Computed values

1. KSbO3 in Fd-3m: r2SCAN constant-volume heat capacity at 50 K 15.5 J/(mol K), constant-volume heat capacity at 100 K 41.5 J/(mol K), constant-volume heat capacity at 200 K 77.5 J/(mol K), constant-volume heat capacity at 298 K 96.5 J/(mol K), constant-volume heat capacity at 600 K 116.0 J/(mol K), constant-volume heat capacity at 1000 K 121.5 J/(mol K)
2. MgRh2ZnGa2 in P-3m1: r2SCAN E_above_hull 101 meV/atom, E_coh 3.79 eV/atom, N(E_F) 0.35 per eV per atom, Sommerfeld parameter γ from the bare DOS at E_F 4.92 mJ/(mol K²), theoretical density 8.38 g/cm3
3. Hf3ZrC2Te2 in P3m1: r2SCAN E_above_hull 52 meV/atom, E_coh 6.54 eV/atom, N(E_F) 0.19 per eV per atom, Sommerfeld parameter γ from the bare DOS at E_F 3.52 mJ/(mol K²), theoretical density 10.61 g/cm3, SOC-corrected formation energy -0.964 eV/atom
4. Hf3Ti2Ga3 in P63/mcm: r2SCAN E_above_hull 0.0 meV/atom, E_coh 5.18 eV/atom, N(E_F) 0.55 per eV per atom, Sommerfeld parameter γ from the bare DOS at E_F 10.40 mJ/(mol K²), theoretical density 9.63 g/cm3, SOC-corrected formation energy -0.561 eV/atom
5. WMoSi2C4 in P3m1: PBEsol+DMFT Sommerfeld coefficient γ 9.840 mJ/(mol K²)
6. Ti2MoS4 in C2/m: r2SCAN E_above_hull 81 meV/atom, E_coh 5.14 eV/atom, N(E_F) 0.33 per eV per atom, Sommerfeld parameter γ from the bare DOS at E_F 5.53 mJ/(mol K²), theoretical density 4.42 g/cm3
7. Mg8Ag6In in R-3: r2SCAN E_above_hull 80 meV/atom, E_coh 2.33 eV/atom, N(E_F) 0.41 per eV per atom, Sommerfeld parameter γ from the bare DOS at E_F 14.5 mJ/(mol K²), theoretical density 5.06 g/cm3
8. La3Ni2Si3 in Cmcm: r2SCAN, harmonic upper-to-lower edge frequency ratio of the lowest phonon band gap (r2SCAN, 1 if no gap) 1.14, r2SCAN-calculated energy of zero-point motion 31.5 meV/atom, r²SCAN-calculated S_vib at 298 K 277.6 J/(mol K), C_V per unit volume at 298 K (r²SCAN, harmonic) 1.829 MJ/(m³·K)
9. ordered Mg0.75Cd0.25Te in P-4m2: r2SCAN+rVV10, harmonic r²SCAN maximum phonon frequency ω_max 288 cm-1, r²SCAN-calculated S_vib at 298 K 80.4 J/(mol K), wavenumber of the largest imaginary mode at the r²SCAN level (written as negative, 0 if absent) 0 cm-1, r2SCAN rms vibrational amplitude of Te per Cartesian direction at 0 K 0.044 Å, mean vibration frequency of tellurium atoms with the r²SCAN meta-GGA 97 cm-1, r²SCAN average force constant of tellurium 97 N/m
10. CrNi7 in P4/mmm: PBEsol+DMFT Sommerfeld coefficient γ 42.824 mJ/(mol K²)
11. TlReCl6 in C2/c: r2SCAN+rVV10 E_above_hull 8 meV/atom, E_coh 3.28 eV/atom, N(E_F) 0.46 per eV per atom, Sommerfeld parameter γ from the bare DOS at E_F 8.64 mJ/(mol K²), theoretical density 4.76 g/cm3, SOC-corrected formation energy -0.970 eV/atom
12. PbCrO(BO3) in Pnma: r2SCAN+U lattice vibrational entropy at 50 K 11.9 J/(mol K), lattice vibrational entropy at 100 K 35.0 J/(mol K), lattice vibrational entropy at 200 K 81.9 J/(mol K), lattice vibrational entropy at 298 K 123.9 J/(mol K), lattice vibrational entropy at 600 K 219.1 J/(mol K), lattice vibrational entropy at 1000 K 300.3 J/(mol K)
13. Ag6Au5Bi in Cmmm: r2SCAN E_above_hull 51 meV/atom, E_coh 3.07 eV/atom, N(E_F) 0.28 per eV per atom, Sommerfeld parameter γ from the bare DOS at E_F 8.0 mJ/(mol K²), theoretical density 13.86 g/cm3, SOC-corrected formation energy -0.005 eV/atom
14. Nb2V2S5Te3 in Pm: PBEsol+DMFT Sommerfeld coefficient γ 51.18 mJ/(mol K²)
15. MgIr2Zn3Ge2 in P3m1: r2SCAN E_above_hull 0.0 meV/atom, E_coh 3.87 eV/atom, N(E_F) 0.17 per eV per atom, Sommerfeld parameter γ from the bare DOS at E_F 3.28 mJ/(mol K²), theoretical density 9.86 g/cm3, SOC-corrected formation energy -0.345 eV/atom
16. Sr2Cu4As3P in P-4m2: r2SCAN E_above_hull 18 meV/atom, E_coh 3.72 eV/atom, N(E_F) 0.35 per eV per atom, Sommerfeld parameter γ from the bare DOS at E_F 8.1 mJ/(mol K²), theoretical density 6.26 g/cm3
17. Ti2GeC MAX phase in P63/mmc: r2SCAN+DMFT at 600 K with a fixed double counting, paramagnetic paramagnetic DMFT band gap 0.0 eV, effective mass enhancement from dynamical mean-field theory 1.11, linear specific-heat coefficient γ (DMFT, per f.u.) 4.8 mJ/(mol K²), largest single-axis instantaneous local moment from dynamical mean-field theory 1.55 Bohr magnetons, largest persistent on-site moment along one axis in the paramagnetic DMFT solution 0.07 Bohr magnetons; vs expt.: band gap 0 eV (a metal, no gap), Sommerfeld coefficient 4.8 mJ/(mol K²) (MAX phase, low-temperature heat capacity)
18. Ca2PdIr3Ge2P2 in C2: PBEsol+DMFT Sommerfeld coefficient γ 10.93 mJ/(mol K²)
19. LaRu6Ge3Si in P-6m2: r2SCAN E_above_hull 84 meV/atom, E_coh 5.70 eV/atom, N(E_F) 0.70 per eV per atom, Sommerfeld parameter γ from the bare DOS at E_F 18.3 mJ/(mol K²), theoretical density 9.63 g/cm3
20. Au8Al3 in R-3c: r2SCAN E_above_hull 0.0 meV/atom, E_coh 3.74 eV/atom, N(E_F) 0.17 per eV per atom, Sommerfeld parameter γ from the bare DOS at E_F 4.3 mJ/(mol K²), theoretical density 14.93 g/cm3, SOC-corrected formation energy -0.287 eV/atom
21. Ti5Al in Cmmm: r2SCAN E_above_hull 38 meV/atom, E_coh 4.66 eV/atom, N(E_F) 0.80 per eV per atom, Sommerfeld parameter γ from the bare DOS at E_F 11.28 mJ/(mol K²), theoretical density 4.34 g/cm3
22. Ba2Cu6As3 in P-62m: r2SCAN E_above_hull 48 meV/atom, E_coh 3.76 eV/atom, N(E_F) 0.16 per eV per atom, Sommerfeld parameter γ from the bare DOS at E_F 4.3 mJ/(mol K²), theoretical density 6.24 g/cm3
23. Pd7InBi2 in I4/mmm: r2SCAN E_above_hull 52 meV/atom, E_coh 3.88 eV/atom, N(E_F) 0.27 per eV per atom, Sommerfeld parameter γ from the bare DOS at E_F 6.3 mJ/(mol K²), theoretical density 11.3 g/cm3, SOC-corrected formation energy -0.285 eV/atom
24. MnB4 in Immm, [001], [100] shear strain component = +4.5%: PBEsol+DMFT Sommerfeld coefficient γ 10.705 mJ/(mol K²)
25. Nb2Fe3Co in P63/mmc, P = 8 GPa: PBEsol+DMFT Sommerfeld coefficient γ 27.852 mJ/(mol K²)
26. Ba3Bi4O12 in Im-3m: r2SCAN, harmonic, at constant volume constant-volume heat capacity at 298 K (r2SCAN, harmonic approximation) 414 J/(mol K)
27. AlCoCuNi in Pmmm: PBEsol+DMFT Sommerfeld coefficient γ 15.964 mJ/(mol K²)
28. K2NaCo(NO2)6 in Fm-3: r2SCAN+U lattice vibrational entropy at 50 K 44 J/(mol K), lattice vibrational entropy at 100 K 152 J/(mol K), lattice vibrational entropy at 200 K 334 J/(mol K), lattice vibrational entropy at 298 K 471 J/(mol K), lattice vibrational entropy at 600 K 761 J/(mol K), lattice vibrational entropy at 1000 K 1012 J/(mol K)
29. Ta3Ni2 in I4/mmm: PBEsol+DMFT Sommerfeld coefficient γ 9.215 mJ/(mol K²)
30. Ca2LaCu4Ga2 in C2/m: r2SCAN E_above_hull 29 meV/atom, E_coh 3.58 eV/atom, N(E_F) 0.52 per eV per atom, Sommerfeld parameter γ from the bare DOS at E_F 11.07 mJ/(mol K²), theoretical density 5.63 g/cm3
31. YPd2B2C in I4/mmm: PBEsol+DMFT Sommerfeld coefficient γ 7.704 mJ/(mol K²)
32. La5Ru2Bi in I4/mcm: r2SCAN E_above_hull 46 meV/atom, E_coh 4.86 eV/atom, N(E_F) 0.79 per eV per atom, Sommerfeld parameter γ from the bare DOS at E_F 14.80 mJ/(mol K²), theoretical density 7.58 g/cm3, SOC-corrected formation energy -0.534 eV/atom